[DFT-r2SCAN] CaZnSbH (P3m1): ΔE_hull = 0.0 meV atom⁻¹, atomization energy per atom = 2.76 eV/atom, density ρ = 4.83 g/cm^3, ΔHf (incl. SOC) = -0.652 eV/atom
[r2SCAN+rVV10] cubic Ge(111) on top of antifluorite Mg2Si(111): work per unit area to separate the interface into two free surfaces = 1.22 J/m², shortest interfacial contact distance = 2.61 Å, interface dipole = 1.85 eV
[r2SCAN+rVV10] Ag6RuCl12 (R-3): μ0M = 0.054 T, spin polarization at EF = 29 %
[HSE03] ordered HfSn0.5Ge0.5O4 (Cmm2): calculated band-gap energy = 4.05 eV
[DFT-r2SCAN] Ag5Au7 (C2/m): V/N = 17.4 A^3/atom
[DFT-HSE06] YAl0.875Ti0.125O3 (Pnma), random solid solution: calculated band-gap energy = 2.64 eV
[HSE06+SOC] La4N2Te2Se (C2/m), electron carriers: 900 K Seebeck coefficient when doped to 1e+18 carriers per cubic centimeter = -654 uV/K, 900 K Seebeck coefficient when doped to 1e+19 carriers per cubic centimeter = -471 uV/K, 900 K Seebeck coefficient when doped to 1e+20 carriers per cubic centimeter = -273 uV/K, 900 K Seebeck coefficient when doped to 1e+21 carriers per cubic centimeter = -78 uV/K
[r2SCAN+rVV10] CdCl2 (P-3m1): ΔE_hull = 0.0 meV atom⁻¹, atomization energy per atom = 2.75 eV/atom, density ρ = 4.11 g/cm^3 [lab value: CdCl2 (CdCl2 type, R-3m): cohesive energy 178.2 kcal/mol; CdCl2 (R-3m): density 4.05 g/cm³ (given as relative density)]
[DFT-r2SCAN] Sr2TlSi2 (Cmmm): average QTAIM charge of Sr = 1.34 e, average QTAIM charge of Tl = -0.84 e, average QTAIM charge of Si = -0.92 e
[DFT-r2SCAN] SrAu2Si2 (P4/nmm): CIELAB lightness L* = 76, CIELAB a* = 4, color parameter b* = 3, chroma in the CIE L*a*b* colour space = 5
[mBJ] ordered Al0.25Ga0.75Sb0.5As0.5 (Amm2): conduction-band effective mass = 0.10 m_e
[HSE06+D3] CF5NS2 (P-1), under biaxial strain of +1% in the (100) plane (remark: doubtful): harmonic average of the effective mass of holes over crystal directions = 6.842 m_e
[PET-OMat-S+D3(BJ) (machine-learned potential)] Ca4IrO6 (R-3c), In-for-Ir substitution (InIr), site fraction 1/4: substitution energy = -1.26 eV
[DFT-r2SCAN] AlNb3(AsO4)6 (R3): powder SHG coefficient = 1.15 pm/V, largest second-harmonic generation d coefficient for all-parallel polarisations = 1.99 pm/V, Miller's delta = 0.085 pm/V
[HSE06+SOC] In3AsP2 (Cc), electrons: 300 K Seebeck coefficient when doped to 1e+18 carriers per cubic centimeter = -163 uV/K, 300 K Seebeck coefficient when doped to 1e+19 carriers per cubic centimeter = -49 uV/K
[DFT-r2SCAN] Zn3As2O6 (P21/c), at 600 K: lattice thermal conductivity along the a axis = 0.89 W/m-K, b-axis lattice thermal conductivity = 1.3 W/m-K, κL along c = 0.84 W/m-K
[r2SCAN with HSE06 band edges] olivine-type Mg2SiS4 (Pnma), Si on S's site, site 8d at 0.17 0.52 0.25 (remark: further charges may be stable): E_ZPL (hole capture, initial charge 0) = 2.04 eV, reorganisation energy λ for hole capture by a centre of charge 0 = 0.60 eV, average vibrational quantum for hole capture by a center of charge 0 = 39 meV, lower bound to the Huang-Rhys S factor for hole capture at a centre in charge state 0 = 15.4, classical hole capture barrier (q = 0) = 0.86 eV, vertical emission energy for radiative hole capture by the 0 state = 1.44 eV
[PET-OMat-S (machine-learned potential)] KLaHf2O6 (Amm2) (remark: without LO-TO splitting): maximum zone-center phonon frequency (no LO-TO splitting) = 756 cm^-1
[r2SCAN+U] CeSiBO5 (P31): F_vib(50 K) = 97 meV atom⁻¹, F_vib(100 K) = 96 meV atom⁻¹, F_vib(200 K) = 89 meV atom⁻¹, F_vib(298 K) = 76 meV atom⁻¹, F_vib(600 K) = 8 meV atom⁻¹, F_vib(1000 K) = -132 meV atom⁻¹
[DFT-r2SCAN] BaFe2Al9 (P6/mmm): average Bader volume of Ba = 27.4 Å³, average Bader volume of Fe = 34.2 Å³, average Bader volume of Al = 13.5 Å³
[DFT-r2SCAN] Ta4ZnAlC2 (P-6m2): absorption cross section per unit volume of a small sphere in water from 400 to 700 nm = 14 μm²/μm³, absorption cross section per unit volume of a small sphere in water from 700 to 1350 nm = 4.7 μm²/μm³
[DFT-r2SCAN] ZnBeSe2 (Pmn21): electric field gradient Vzz at Zn = -0.50 ×10²¹ V/m², zinc electric field gradient (EFG) asymmetry parameter = 0.56, magnitude of CQ(Zn) = 1.46 MHz, max. NQR freq. (Zn) = 0.416 MHz, electric field gradient Vzz at Be = -0.051 ×10²¹ V/m², beryllium electric field gradient (EFG) asymmetry parameter = 0.25
[DFT-HSE06] Ba5Sr2, (11-20)-oriented slab, around 10 Å thick, {110} surface in the parent cubic setting (remark: doubtful: this k-mesh is coarse for a metal): electron work function = 2.44 eV
[DFT-r2SCAN] Hf4AlAs (I422): reflectance at 450 nm = 46 %, reflectance at 550 nm = 49 %, reflectance at 633 nm = 48 %, reflectance at 650 nm = 48 %
[r2SCAN+rVV10 shifted to the HSE06 gap] Ba3Te2Se (Immm): calculated onset–gap separation (E_onset − E_gap) = 0.36 eV, energy at which direct absorption first reaches 10 per micrometre = 2.95 eV, α at 589 nm (direct transitions only) = 0.00 per μm, ideal solar conversion efficiency of a 0.5 micron thick PV cell without phonon-assisted absorption = 7.4 %
[DFT-r2SCAN] Mg2InCr3S8 (R-3m): rms displacement of Mg along c at 298 K = 0.096 Å, root mean square atomic displacement (Mg, ⊥ c, 298 K) = 0.093 Å, rms displacement of In along c at 298 K = 0.080 Å, root mean square atomic displacement (In, ⊥ c, 298 K) = 0.100 Å, rms displacement of Cr along c at 298 K = 0.080 Å, root mean square atomic displacement (Cr, ⊥ c, 298 K) = 0.078 Å
[DFT-r2SCAN] Th3P4-type La3S4: cohesive energy (Ec) = 5.83 eV/atom [lab value: cohesive energy 971.2 kcal/mol]
[r2SCAN+rVV10] La9C56 (C2/m): density ρ = 4.43 g/cm^3, decomposition energy (negative if stable) = 14 meV atom⁻¹, atomization energy per atom = 7.38 eV/atom, DOS at EF = 0.22 per eV per atom
[DFT-PBEsol] PdCu3N (Pm-3m), As substituting for N, 1 in 7: substitution energy = 1.23 eV
[r2SCAN+rVV10] SrAs2S4 (P1): B/G = 2.58, speed of longitudinal sound waves = 3.36 km s⁻¹, vt = 1.70 km s⁻¹, vm = 1.90 km s⁻¹, ΘD = 193 K, κ_min = 0.43 W/m-K
[DFT (LDA)] magnesium metagermanate (MgGeO3) (P21/m): calculated smallest direct gap = 3.454 eV [lab value: MgGeO3 (Pbca): optical gap 5.68 eV (polycrystal, 295 K, diffuse reflectance)]
[r2SCAN+rVV10] SrTeO3·H2O (110) surface (P21/c), top layer Te, then H: Te surface-atom displacement along the outward normal, referenced to the slab center = -0.10 Å